First-principles data

Measurements on MnGa4 (Im-3m) find a band gap of 0 eV (a metal, no gap) and a Sommerfeld coefficient of 9.15 mJ/(mol K²) (at low temperatures, by relaxation calorimetry, on several crystals glued together). With PBEsol+DMFT at 600 K with a fixed double counting, paramagnetic, we obtain for MnGa4 (Im-3m) (double counting: fixed, kelvin: 600) a paramagnetic DMFT band gap of 0.0 eV, an effective mass enhancement from dynamical mean-field theory of 1.7, a Sommerfeld coefficient γ per formula unit from DMFT of 19.5 mJ/(mol K²), a largest long-time local moment (z component, paramagnetic DMFT) of 0.7 μ_B and a max. local √⟨m_z²⟩ (DMFT) of 2.02 μ_B. Measurements on LaNiO3 (R-3c) find a band gap of 0 eV (a metal, no gap) and a Sommerfeld coefficient of 11.7 mJ/(mol K²) (on a single crystal). With PBEsol+DMFT at 600 K with J = 0.5 eV, paramagnetic, we obtain for perovskite LaNiO3 (R-3c) (j: 0.5, double counting: following, kelvin: 600) a paramagnetic DMFT band gap of 0.0 eV, an effective mass enhancement from dynamical mean-field theory of 2.0, a Sommerfeld coefficient γ per formula unit from DMFT of 8.3 mJ/(mol K²), a largest long-time local moment (z component, paramagnetic DMFT) of 0.4 μ_B and a max. local √⟨m_z²⟩ (DMFT) of 1.26 μ_B. In experiments on LiV2O4 (Fd-3m), the Sommerfeld coefficient is 420 mJ/(mol K²) (single crystal, approximate, heavy-fermion low-temperature value). With PBEsol+DMFT at 600 K, paramagnetic, we obtain for spinel LiV2O4 (double counting: following, kelvin: 600) a paramagnetic DMFT band gap of 0.0 eV, an effective mass enhancement from dynamical mean-field theory of 3.9, a Sommerfeld coefficient γ per formula unit from DMFT of 187.1 mJ/(mol K²), a largest long-time local moment (z component, paramagnetic DMFT) of 1.2 μ_B and a max. local √⟨m_z²⟩ (DMFT) of 1.78 μ_B. When CoTe2 (Pnnm) is measured, the band gap is 0 eV (a metal, no gap) and the Sommerfeld coefficient is 12.45 mJ/(mol K²) (below 7 K, from the heat capacity, on a single crystal). With PBEsol+DMFT at 600 K with a fixed double counting, paramagnetic, we obtain for orthorhombic CoTe2 a paramagnetic DMFT band gap of 0.0 eV, an effective mass enhancement from dynamical mean-field theory of 1.8, a Sommerfeld coefficient γ per formula unit from DMFT of 13.0 mJ/(mol K²), a max. local √⟨m_z²⟩ (DMFT) of 1.44 μ_B and a largest long-time local moment (z component, paramagnetic DMFT) of 0.5 μ_B.